Cu₃O in P3̄1m by DFT-HSE06 (remark: without LO-TO splitting) → maximum zone-center phonon frequency (no LO-TO splitting) 439 cm⁻¹
SrAgSb in P6₃/mmc by r²SCAN+rVV10 (remark: without LO-TO splitting) → maximum zone-center phonon frequency (no LO-TO splitting) 162 cm⁻¹
silicon carbide in Imm2, at 8 GPa by PET-MAD-S 1.6 (machine-learned potential) (remark: without LO-TO splitting) → maximum zone-center phonon frequency (no LO-TO splitting) 939 cm⁻¹; vs measured: SiC (3C (zinc blende), F-43m) at ambient pressure: highest zone-centre phonon = 797.5 cm⁻¹ (292 K, FTIR reflectance)
Cu2Ta3 in P-3m1 by EAM (force field) (remark: without LO-TO splitting) → maximum zone-center phonon frequency (no LO-TO splitting) 235 cm⁻¹
PbCd₂Hg₂Se₅ in I4̄m2 by DFT-r2SCAN (remark: without LO-TO splitting) → maximum zone-center phonon frequency (no LO-TO splitting) 181 cm⁻¹
Fe₅Si in P3̄m1 by DFT-r2SCAN (remark: without LO-TO splitting) → maximum zone-center phonon frequency (no LO-TO splitting) 353 cm⁻¹
Ta₅Mn₄Co in P4/mmm by PET-OMat-S (machine-learned potential) (remark: without LO-TO splitting) → maximum zone-center phonon frequency (no LO-TO splitting) 284 cm⁻¹
In6AlAsP2Sb4 in Cm by PET-MAD-S 1.6 (machine-learned potential) (remark: without LO-TO splitting) → maximum zone-center phonon frequency (no LO-TO splitting) 376 cm⁻¹
Co₃PtN in Pm3̄m by DFT-HSE06 (remark: without LO-TO splitting) → maximum zone-center phonon frequency (no LO-TO splitting) 618 cm⁻¹
BaRhPb₃ in I4mm by DFT-HSE06 (remark: without LO-TO splitting) → maximum zone-center phonon frequency (no LO-TO splitting) 169 cm⁻¹
Ba5Ta4O15 in P-3m1, +1.6% uniaxial strain along [1-100] by DFT-PBEsol (remark: without LO-TO splitting) → maximum zone-center phonon frequency (no LO-TO splitting) 846 cm⁻¹
NiSn in Cmcm by SevenNet-l3i5 (machine-learned potential) (remark: without LO-TO splitting) → maximum zone-center phonon frequency (no LO-TO splitting) 193 cm⁻¹
Ca₅Sb₃O in I4/mcm by r²SCAN+rVV10 (remark: has imaginary modes; without LO-TO splitting) → maximum zone-center phonon frequency (no LO-TO splitting) 439 cm⁻¹
Nb₃SiN in Cmcm by DFT-PBEsol (remark: without LO-TO splitting) → maximum zone-center phonon frequency (no LO-TO splitting) 604 cm⁻¹
TiPtCu₄ in F4̄3m by EAM (force field) (remark: without LO-TO splitting) → maximum zone-center phonon frequency (no LO-TO splitting) 408 cm⁻¹
C40 vanadium disilicide in P6₂22 by HSE12s (remark: without LO-TO splitting) → maximum zone-center phonon frequency (no LO-TO splitting) 459 cm⁻¹
PdAu₁₅ in P6̄m2 by DFT-r2SCAN (remark: without LO-TO splitting) → maximum zone-center phonon frequency (no LO-TO splitting) 156 cm⁻¹
Ti₂PtPdCu₂Al₂ in P4̄m2 by SevenNet-0 (machine-learned potential) (remark: doubtful: it relaxed to a cell whose proportions differ from the given one's by over 8%; without LO-TO splitting) → maximum zone-center phonon frequency (no LO-TO splitting) 270 cm⁻¹
molybdenum trisulfide in Imma, ε_biax = -2% in the (001) plane by CHGNet 0.3.0 (machine-learned potential) (remark: without LO-TO splitting) → maximum zone-center phonon frequency (no LO-TO splitting) 492 cm⁻¹
TeSe₃O in P1, ε_biax = -2% in the (010) plane by DFT-HSE06 (remark: without LO-TO splitting) → maximum zone-center phonon frequency (no LO-TO splitting) 731 cm⁻¹
Cd₆Se₂TeS₃ in P1 by PET-MAD-S 1.6 (machine-learned potential) (remark: without LO-TO splitting) → maximum zone-center phonon frequency (no LO-TO splitting) 273 cm⁻¹
H₃SBr in R3m, [11̄00] axis strained uniaxially by -3% by r²SCAN+D3(BJ) (remark: doubtful: it relaxed to a cell whose proportions differ from the given one's by over 8%; without LO-TO splitting) → maximum zone-center phonon frequency (no LO-TO splitting) 2167 cm⁻¹
MgHfIrGa in F4̄3m by DFT-HSE06 (remark: without LO-TO splitting) → maximum zone-center phonon frequency (no LO-TO splitting) 311 cm⁻¹
Na₂CaMgAs₂ in P4̄m2 by DFT-PBEsol (remark: without LO-TO splitting) → maximum zone-center phonon frequency (no LO-TO splitting) 272 cm⁻¹